Mg2Si (Fm-3m): calculated and measured properties

Heat capacity at 300 K. Calculations give 69 J/(K mol Mg2Si) with PET-OMAD, quasi-harmonic to first order, at constant pressure (on a structure that the potential relaxed and DFT didn't), by a learned potential, 69 J/(K mol Mg2Si) with PBEsol, quasi-harmonic to first order, at constant pressure, with the electrons' part, if any, 68.94 J/(K mol Mg2Si) with GGA-PBE, 68.4 J/(K mol Mg2Si) with first-order quasi-harmonic phonons in HSE06 (with r2SCAN's k-mesh correction), 68.31 J/(K mol Mg2Si) with LDA, 68.55 J/(K mol Mg2Si) with GGA-PBEsol, 68.55 J/(K mol Mg2Si) with PET-OMAD-S (machine-learned potential), 68.4 J/(K mol Mg2Si) with r2SCAN, quasi-harmonic to first order, at constant pressure, with the electrons' part, if any and 68.4 J/(K mol Mg2Si) with r²SCAN. Experiment gives 68.01 J/(mol K) (heat capacity, 300 K), 67.76 J/(mol K) (heat capacity, powder, 298.15 K, DSC), 67.86 J/(mol K) (heat capacity, C1 type, 298 K) and 70.29 J/(mol K) (heat capacity, 290 to 373 K, mean over 17-100 C).

Entropy at 300 K. Calculations give 77.19 J/(K mol Mg2Si) with PET-OMAD-S (machine-learned potential), 77.7 J/(K mol Mg2Si) with GGA-PBE, 76.26 J/(K mol Mg2Si) with GGA-PBEsol and 75.45 J/(K mol Mg2Si) with LDA. In the lab it is 81.6 J/(mol K) (standard entropy, 298 K) and 75.799 J/(mol K) (standard entropy, 298.15 K, calorimetry).

Formation energy. Calculations give -0.156 eV/atom with revPBE, -0.204 eV/atom with r²SCAN, -0.172 eV/atom with LDA, -0.22 eV/atom with RPA, on the r2SCAN structure, -0.19 eV/atom with HSE, -0.19 eV/atom with r2SCAN-L, -0.171 eV/atom with WC, -0.154 eV/atom with RPBE, -0.198 eV/atom with PBE0, -0.156 eV/atom with GGA-PBE, -0.174 eV/atom with OFR2, -0.157 eV/atom with GGA-PBEsol, -0.203 eV/atom with PET-OMATPES (a learned potential that was trained on r2SCAN), at its own relaxed structure and not DFT's and -0.112 eV/atom with MACE-MPA-0 (machine-learned potential). In the lab it is -63.59 kJ/mol, or -0.2197 eV/atom (formation enthalpy, cubic).

Electronic dielectric constant. Calculations give 15.5 with LDA, 12.1 with r2SCANh, 15.3 with revPBE, 15.5 with GGA-PBEsol, 12.69 with r2SCAN with independent particles and G0W0's gap, 13.2 with r2SCAN shifted to the HSE06 gap, 12.6 with r2SCAN+D3, 15.4 with GGA-PBE, 12.7 with r2SCAN, on the r2SCAN+D4 structure, 12.5 with HSE06+D3, 12.9 with HSE, 12.6 with B3LYP, 12.4 with PBE0 and 12.77 with r²SCAN. Experiment gives 13.3.

Lattice thermal conductivity at 300 K. Calculations give 11.02 W/(m K) with GGA-PBEsol, 11.32 W/(m K) with PET-MAD-S 1.6 (machine-learned potential), 61.8 W/(m K) with Slack's formula on r2SCAN's elastic constants, 12.44 W/(m K) with Boltzmann equation in r2SCAN, 11.71 W/(m K) with Boltzmann equation in PET-MAD, on a structure that the potential relaxed and DFT didn't, by the Boltzmann equation in a learned potential, 11.63 W/(m K) with Boltzmann equation in the hybrid HSE06, by the Boltzmann equation in HSE06, 11.63 W/(m K) with Boltzmann equation in the hybrid HSE06, 12.92 W/(m K) with r²SCAN, 10.57 W/(m K) with PET-OMAD-S (machine-learned potential), 10.18 W/(m K) with PET-OMat-S (machine-learned potential) and 10.6 W/(m K) with Boltzmann equation in PBEsol. In the lab it is 7.91 W/(m K) (thermal conductivity), 7.9 W/(m K) (thermal conductivity, antifluorite, lattice part), 8 W/(m K) (thermal conductivity) and 7.92 W/(m K) (thermal conductivity, 300 K, measured total).

Volume. Calculations give 21.08 Å³/atom with GGA-PBEsol, 20.62 Å³/atom with SevenNet-0+D3(BJ) (machine-learned potential), 21.39 Å³/atom with TPSS, 20.31 Å³/atom with BLYP+D3(BJ), 20.91 Å³/atom with r2SCAN+D4, 21.16 Å³/atom with HSE, 20.94 Å³/atom with r2SCAN0, 21.45 Å³/atom with GGA-PBE, 20.44 Å³/atom with LDA, 22.17 Å³/atom with vdW-DF, 21.15 Å³/atom with PBE0, 20.17 Å³/atom with revPBE+D3, 21.43 Å³/atom with rVV10 and 21.12 Å³/atom with r²SCAN. Experiment gives 21.34 Å³/atom (diffraction) and 21.22 Å³/atom (diffraction).